OFR2 run on Ti3CoPt2Si3 (P3m1), under biaxial strain of +2% in the (0001) plane finished: DOS within ~0.2 eV of EF = 0.598 states/eV per atom
DFT-LDA run on L10 TiIr, -2.4% uniaxial strain parallel to [001] finished: DOS within ~0.2 eV of EF = 1.010 states/eV per atom, Fermi velocity averaged over the Fermi surface = 4.104 10⁵ m/s
HSEsol run on La2Pt5Si2 (P4/mmm), on the lattice of Y2Pt5Si2 (remark: doubtful) finished: DOS within ~0.2 eV of EF = 0.332 states/eV per atom
GGA-PBEsol run on Ti3Mo2Pt (P4/mmm), at a pressure of 2 GPa finished: DOS within ~0.2 eV of EF = 0.975 states/eV per atom
GGA-PBEsol run on Co2PtAl3, (110) thin film, ~8 Å thick, indexed on the ordered crystal's axes, outermost Al replaced by Si finished: DOS within ~0.2 eV of EF = 0.536 states/eV per atom, spin polarisation near the Fermi level = -29.74 %, largest on-site spin moment = 0.485 μ_B
BLYP run on RuPtAgAl (F-43m) finished: DOS within ~0.2 eV of EF = 0.980 states/eV per atom, Fermi velocity averaged over the Fermi surface = 3.280 10⁵ m/s
DFT-LDA run on Cs2BiF6(10-10) slab (P-3m1), d_slab = 16.8 Å (remark: doubtful: the average over energy may be far from the value at the Fermi level itself, and can even change the other way) finished: DOS within ~0.2 eV of EF = 0.560 states/eV per atom
GGA-PBEsol run on AuPt2Zn (I-4m2) finished: DOS within ~0.2 eV of EF = 0.584 states/eV per atom, Fermi velocity averaged over the Fermi surface = 4.249 10⁵ m/s, Hill shear modulus = 42.90 GPa, VRH Young's modulus = 120.5 GPa, single-crystal elastic constant C11 = 237.1 GPa, single-crystal elastic constant C12 = 199.8 GPa
r²SCAN run on alpha-Co (P63/mmc), +2% uniaxial strain parallel to [1-100] finished: DOS within ~0.2 eV of EF = 0.776 states/eV per atom, spin polarisation near the Fermi level = -67.63 %, largest on-site spin moment = 1.846 μ_B, elastic strain energy = 2.741 meV atom⁻¹, σ (uniaxial, tension positive) = 4.087 GPa; vs experiment: unstrained Co (P63/mmc): ordered moment 1.71 μB (powder, for Co)
WC run on MgScCu4 (F-43m), on the lattice of MgYCu4 finished: DOS within ~0.2 eV of EF = 0.538 states/eV per atom
AM05 run on NbNi7 (Fm-3m) finished: DOS within ~0.2 eV of EF = 1.319 states/eV per atom, spin polarisation near the Fermi level = -16.63 %, largest on-site spin moment = 0.234 μ_B
HISS run on AgInBi(0 0 1) slab (Immm), d_slab = 5.9 Å finished: DOS within ~0.2 eV of EF = 0.611 states/eV per atom
GW (G0W0@PBEsol) run on FeAl (Pm-3m) finished: DOS within ~0.2 eV of EF = 1.142 states/eV per atom, spin polarisation near the Fermi level = -79.17 %
DFT-LDA run on Ba3Pd2Cd2 (Immm), on the lattice of Ba3Pd2Zn2 finished: DOS within ~0.2 eV of EF = 0.529 states/eV per atom
GGA-PBEsol run on Sc4SnBiN2 (P-6m2) finished: DOS within ~0.2 eV of EF = 0.445 states/eV per atom, Hill shear modulus = 67.33 GPa, VRH Young's modulus = 168.3 GPa, single-crystal elastic constant C11 = 214.2 GPa, single-crystal elastic constant C12 = 78.18 GPa, single-crystal elastic constant C13 = 54.59 GPa
r2SCAN+D3(BJ) run on Bi2Te3-type In2Te3 (R-3m) finished: DOS within ~0.2 eV of EF = 0.226 states/eV per atom
MS1 run on LaAuZnBi2 (P3m1) (remark: doubtful: the average over energy may be far from the value at the Fermi level itself, and can even change the other way) finished: DOS within ~0.2 eV of EF = 0.054 states/eV per atom
HSE run on Hf2MnVPt4 (Cmmm) finished: DOS within ~0.2 eV of EF = 0.348 states/eV per atom, spin polarisation near the Fermi level = 6.79 %, largest on-site spin moment = 4.393 μ_B
HSEsol run on MnCuGa (P-6m2), (11-20) surface, 6.1 Å film finished: DOS within ~0.2 eV of EF = 0.246 states/eV per atom, spin polarisation near the Fermi level = 6.51 %, largest on-site spin moment = 4.184 μ_B
WC run on BaPt2Si (Pmmn) finished: DOS within ~0.2 eV of EF = 0.365 states/eV per atom
vdW-DF-cx run on Mn2FePb (P4/mmm) finished: DOS within ~0.2 eV of EF = 0.819 states/eV per atom, Fermi velocity averaged over the Fermi surface = 1.829 10⁵ m/s, spin polarisation near the Fermi level = -29.74 %, largest on-site spin moment = 2.848 μ_B
HSE run on HfAg4Zn5(1 1 0) slab (P4/mmm), d_slab = 4.3 Å (remark: doubtful) finished: DOS within ~0.2 eV of EF = 0.350 states/eV per atom
TM run on MgAl3O (Pm-3m) finished: DOS within ~0.2 eV of EF = 0.805 states/eV per atom
TPSS run on Zr2PtNiSi4 (Pm), under biaxial strain of -1.5% in the (100) plane finished: DOS within ~0.2 eV of EF = 0.535 states/eV per atom
r2SCAN+rVV10 run on Co2AlSi2 (P-3m1) finished: DOS within ~0.2 eV of EF = 0.284 states/eV per atom
GGA-PBEsol run on Ti2Pt2NiCuAl2 (P-4m2), -3% uniaxial strain parallel to [001] finished: DOS within ~0.2 eV of EF = 0.644 states/eV per atom, elastic strain energy = 1.392 meV atom⁻¹, σ (uniaxial, tension positive) = -1.010 GPa
TASK run on LaFe2Ge2 (I4/mmm), +0.8% uniaxial strain parallel to [100] finished: DOS within ~0.2 eV of EF = 0.641 states/eV per atom
vdW-DF run on Ti5Ir3 (Im-3m) finished: DOS within ~0.2 eV of EF = 0.964 states/eV per atom
r2SCAN+rVV10 run on Ti2Ag5(1 1 0) slab (I4/mmm), d_slab = 6.1 Å finished: DOS within ~0.2 eV of EF = 0.891 states/eV per atom
DFT-LDA run on TaAu3 (P-6m2) finished: DOS within ~0.2 eV of EF = 0.459 states/eV per atom, Fermi velocity averaged over the Fermi surface = 5.967 10⁵ m/s
r²SCAN run on RuB2 (Pmmn), -0.5% biaxial strain in the (100) plane finished: DOS within ~0.2 eV of EF = 0.197 states/eV per atom, elastic strain energy = 0.950 meV atom⁻¹, mean in-plane stress (negative in compression) = -3.379 GPa
vdW-DF3-opt1 run on Cu7Ga (Fm-3m), keeping the Cu7Si lattice (remark: doubtful: the k-mesh, or the interpolation on it, may be too coarse) finished: DOS within ~0.2 eV of EF = 0.248 states/eV per atom